Calculated properties

Na2CuAlAs2 in P-4m2, tetragonal
functional: r2SCAN
enthalpy of formation: -0.54 eV/atom

SnO in Pmn21, orthorhombic, +0.75% [001]/[100] shear strain
functional: PBE+D3(BJ)
static k value: 15.1
experimental value: unstrained SnO (tP4, P4/nmm): static permittivity 9.72

AuInO2 in I-42d, tetragonal
functional: PBEsol
net magnetization: 0.00 μ_B/atom

RbBi3O4Cl2 in P4/mmm
functional: r2SCAN+rVV10
net magnetization: 0.00 μ_B/atom

CoRhNiAl3 in P3m1, trigonal
functional: WC
density of electronic states g(E) within roughly 0.2 eV on either side of the Fermi level: 0.629 states/eV per atom
spin polarization around the Fermi energy: -3.29 %
largest local magnetic moment (spin contribution): 0.340 Bohr magnetons

WMo3S3Te5 in Cm, monoclinic, +1.2% [010]/[001] shear strain
functional: r2SCAN+rVV10
calculated electronic band gap: 0.57 eV

AlAsO4 in I41md
functional: r2SCAN
net magnetization: 0.00 μ_B/atom

GeSiO4 in Cmmm, orthorhombic, +1% (001) biaxial strain
functional: PBEsol
static k value: 13.0

CsBa2PtAg4 in R-3m, rhombohedral
functional: r2SCAN
D_calc: 6.62 g/cm3
signed distance to the hull of all other phases (positive above): 71 meV atom⁻¹
cohesive energy Ec: 3.01 eV/atom
Fermi-level density of states: 0.33 per eV per atom

AlB2-type LuB2
functional: PBE
mean atomic volume: 11.2 Å^3/atom
experimental value: volume 11.26 Å³/atom (diffraction)

SrSiN2 in Pna21
functional: r2SCAN
mean atomic volume: 13.6 Å^3/atom
experimental value: SrSiN2 (P21/c): volume 13.81 Å³/atom (diffraction)

BaSrTi2O6 in R3m, rhombohedral
functional: G0W0 with spin-orbit coupling
calculated electronic band gap: 4.01 eV
experimental value: Ba0.5Sr0.5TiO3 (alloy, Pm-3m): optical gap 3.96 eV (film)